We ran r2SCAN on NiCd2 (P4/mmm) and found that its density is 8.29 g/cm³, its energy above competing phases is 19 meV/atom, its cohesive energy is 2.27 eV/atom and its states at Fermi level is 0.49 per eV per atom.
When YCuAs2 (P2_1/m) is calculated with HSE06, the calculated band gap is 0.0 eV.
When Co2ZrSi2 (I4/mmm) (at 15 gigapascals) is calculated with PET-OMAD-S (machine-learned potential), the volume is 12 Å³ per atom.
When Ca2RuAl3 (R-3m) (spin polarisation off) is calculated with PBE, the formation energy is -0.3 eV per atom.
We ran PBEsol on rosiaite (PbSb2O6) and found that its shear modulus (Hill average) is 45.91 GPa, its Young's modulus (Hill average) is 119.8 GPa, its elastic constant C11 is 227.4 GPa, its elastic constant C12 is 113.3 GPa and its elastic constant C13 is 60.21 GPa.
When a sheet of HfTiS4 (P2/m) (2-layer) is calculated with SevenNet-l3i5+D3(BJ) (machine-learned potential), the cleavage energy is 0.5 J/m².
We ran r2SCAN on U4BC3 (C2/m) and found that its density is 14.55 g/cm³, its cohesive energy is 6.71 eV/atom and its states at Fermi level is 0.984 per eV per atom.
We ran perturbation theory (r²SCAN) on sulvanite Cu3NbS4 (P-43m) (temperature: 600, bands: hse06, carriers: electrons, doping: 21) and found that its electronic permittivity, as AMSET was given it is 6.3.
Experiment gives CdZnSe2 (alloy, F-43m) at ambient pressure a band gap of 2.1 eV (experimental value quoted from Adachi's 2009 compilation). When CdZnSe2 (P-4m2) (at 2 gigapascals) is calculated with HSE06@PBE, the calculated smallest direct gap is 1.829 eV.
In experiments on unstrained BaSe (NaCl structure, Fm-3m), the smallest direct gap is 3.66 eV (2 K, at X). When rock-salt BaSe (Fm-3m) (under biaxial strain of -1% in the (001) plane) is calculated with PBE+SOC, the calculated smallest direct gap is 1.843 eV.
When NaLiZrF6 (P-31m) is calculated with r²SCAN, of the electrons alone, at long wavelengths, the refractive index is 1.464 and the birefringence is 0.005.
We ran r²SCAN+U on NiCo2O4 (P4_122) and found that its formation energy is -1.2 eV per atom.
When Ba2ZnTeO6 (Fm-3m) is calculated with r²SCAN+rVV10, the formation energy is -2.3 eV per atom.
We ran PBE on Na2Cu2Si4O11 (P-1) and found that its net magnetic moment is 0.0 μB per atom.
We ran r²SCAN+rVV10 on C20Sb3O2F5 (P-1) and found that its net magnetic moment is 0.0 μB per atom.
When BaAu2H (P-6m2) is calculated with PBEsol, the phonon-limited resistivity at 300 K along the best direction is 14.26 μΩ cm, the ratio of the highest to the lowest resistivity by direction is 8.91, the phonon-limited resistivity at 77 K by Ziman's formula is 4.43 μΩ cm, the rise of the phonon-limited resistivity with temperature at 300 K is 0.362 % per K, the Drude lifetime of the electrons at 300 K is 18.9 fs and the plasma energy in PBEsol is 3.57 eV.
We ran PBEsol with the coupling to phonons on Zr4BSe3 (R3m) and found that its Sommerfeld coefficient γ is 13.00 mJ/(mol K²).
We ran r2SCAN on YB3O6 (P-6m2) (remark: without LO-TO splitting) and found that its highest zone-center phonon frequency is 1539 cm⁻¹.
We ran r2SCAN on Na2CaPbO4 (P2/c) and found that its formation energy is -1.9 eV per atom.
When CaCd2Al2 (I4/mmm) is calculated with r2SCAN, the density is 4.72 g/cm³, the energy above competing phases is 32 meV/atom, the cohesive energy is 2.49 eV/atom and the states at Fermi level is 0.29 per eV per atom.
Experiment gives MnSb (NiAs type, P63/mmc) an ordered moment of 3.3 μB (powder, for Mn, 293 K, magnetic form factor extrapolated to zero scattering vector, neutron diffraction). Experiment gives MnSb (P63/mmc) a saturation magnetisation of 0.89 T (293 K). When zinc-blende MnSb is calculated with r2SCAN, the largest atomic moment is 4.12 μB, the magnetisation is 0.78 T, the size of the spin polarisation at Fermi level is 100 % and the lead of parallel spins over the best other order is 71 meV per magnetic atom.
We ran PBEsol on MgZnO2 (P-6m2) (+2% biaxial strain in the (0001) plane) and found that its strain normal to the (0001) plane is -1.696 %.
We ran r2SCAN on NbNS (Pmmn) and found that its formation energy is -1.0 eV per atom.
We ran PBE on Lu3Al (P-62m) and found that its net magnetic moment is 0.0 μB per atom.